Simulation summary

## monoclinic Cs2Li3WAs3Se (Pc, No. 7)
HSE06 results
theoretical least direct gap: 1.69 eV
theoretical band gap with spin-orbit coupling: 1.15 eV

## Ba5(BO3)3F (Pnma), on the r2SCAN structure
G0W0 from r2SCAN results
theoretical least direct gap: 6.62 eV
measured: optical gap 5.3 eV (orthorhombic, Sr5(BO3)3F type, single crystal, 300 K, optical absorption)

## monoclinic Na2Al2SeS3 (C2, No. 5)
HSE06 results
theoretical least direct gap: 4.44 eV
theoretical band gap with spin-orbit coupling: 4.40 eV

## tetragonal Cs2HgI2F2 (I4/mmm, No. 139)
HSE06 results
theoretical least direct gap: 3.27 eV
theoretical band gap with spin-orbit coupling: 2.80 eV
theoretical least direct gap with spin-orbit coupling: 2.94 eV

## hexagonal Hg3AsS4Cl (P6_3mc, No. 186), on the r2SCAN structure
DD-RSH-CAM with spin-orbit coupling results
theoretical least direct gap: 3.10 eV

## monoclinic C2H4O6P2Sn2 (P2_1/c, No. 14)
HSE06 results
theoretical least direct gap: 4.75 eV
theoretical band gap with spin-orbit coupling: 4.72 eV
theoretical least direct gap with spin-orbit coupling: 4.74 eV

## triclinic MnNbO3 (P-1, No. 2)
r2SCAN+U results
theoretical least direct gap: 0.97 eV

## monoclinic Rb2VI4Br2 (C2/m, No. 12)
r2SCAN+U+rVV10 results
theoretical least direct gap: 0.29 eV
theoretical band gap with spin-orbit coupling: 0.16 eV

## tetragonal Hg5Cd5Te2S8 (I-4, No. 82)
HSE06 results
theoretical least direct gap: 0.97 eV

## hexagonal Ce2HS2F (P-6m2, No. 187)
r²SCAN results
theoretical least direct gap: 0.34 eV

## orthorhombic SrAg2SnS4 (I222, No. 23)
HSE06 results
theoretical least direct gap: 1.85 eV
theoretical band gap with spin-orbit coupling: 1.11 eV

## orthorhombic Y2GaSbO7 (Imma, No. 74)
HSE06 results
theoretical least direct gap: 4.35 eV

## monoclinic Cs6AtBr5 (C2/m, No. 12)
HSE06 results
theoretical least direct gap: 4.78 eV
theoretical band gap with spin-orbit coupling: 4.07 eV
theoretical least direct gap with spin-orbit coupling: 4.07 eV

## tetragonal CuZn2AlS4 (I-42m, No. 121)
r2SCAN+rVV10 results
theoretical least direct gap: 2.22 eV

## monoclinic GaUI6 (C2/m, No. 12)
HSE06 results
theoretical least direct gap: 0.11 eV

## BaAs2S4 (P1)
HSE06 results
theoretical least direct gap: 2.06 eV
theoretical band gap with spin-orbit coupling: 1.48 eV

## orthorhombic copper barium tin selenide (I222, No. 23)
HSE06 results
theoretical least direct gap: 1.33 eV
theoretical band gap with spin-orbit coupling: 1.33 eV
theoretical least direct gap with spin-orbit coupling: 1.33 eV
measured: BaCu2SnSe4 (Ama2): band gap 1.72 eV (powder); BaCu2SnSe4 (Ama2): band gap 1.8 eV

## monoclinic K2Co2PdO6 (C2/m, No. 12)
r2SCAN+U results
theoretical least direct gap: 2.38 eV

## monoclinic RbLiAgBr3 (P2_1/m, No. 11)
HSE06 results
theoretical least direct gap: 3.90 eV
theoretical band gap with spin-orbit coupling: 3.87 eV

## orthorhombic TlCuZrF7 (Cmcm, No. 63)
HSE06 results
theoretical least direct gap: 4.15 eV
theoretical band gap with spin-orbit coupling: 4.14 eV

## monoclinic C9H10N2 (P2_1, No. 4)
HSE06 results
theoretical least direct gap: 5.12 eV
theoretical band gap with spin-orbit coupling: 4.96 eV

## monoclinic C14H8CdN4O4 (P2_1/c, No. 14)
HSE06 results
theoretical least direct gap: 4.55 eV
theoretical band gap with spin-orbit coupling: 4.40 eV

## orthorhombic C4H24B2MgN4 (P2_12_12, No. 18)
r2SCAN+rVV10 results
theoretical least direct gap: 6.63 eV

## monoclinic SrCa(O2)2 (C2, No. 5)
HSE06 results
theoretical least direct gap: 5.63 eV

## rhombohedral NaAgSn2Cl6 (R3, No. 146)
r2SCAN+rVV10 results
theoretical least direct gap: 3.72 eV
theoretical band gap with spin-orbit coupling: 3.52 eV

## SrVO3 (Cmcm)
r2SCAN+U results
theoretical least direct gap: 2.15 eV

## chalcopyrite lithium indium telluride (I-42d, No. 122), on the r2SCAN+rVV10 structure
r2SCAN with spin-orbit coupling results
theoretical least direct gap: 1.71 eV
measured: band gap 1.5 eV (tetragonal, direct)

## orthorhombic Sr2Sc2O5 (Pbam, No. 55)
r²SCAN results
theoretical least direct gap: 3.31 eV

## cubic La3ScO6 (Ia-3, No. 206)
HSE06 results
theoretical least direct gap: 4.21 eV
density: 5.60 g/cm³
energy above competing phases: 108 meV/atom

## monoclinic BaSb2O4 (C2/m, No. 12)
HSE06 results
theoretical least direct gap: 4.17 eV
theoretical band gap with spin-orbit coupling: 4.06 eV
theoretical least direct gap with spin-orbit coupling: 4.16 eV

## tetragonal Zn2OSe (I-42d, No. 122)
HSE06 results
theoretical least direct gap: 1.84 eV
theoretical band gap with spin-orbit coupling: 1.81 eV

## chalcopyrite ZnGeAs2 (I-42d)
HSE06 results
theoretical least direct gap: 1.04 eV
measured: band gap 1.15 eV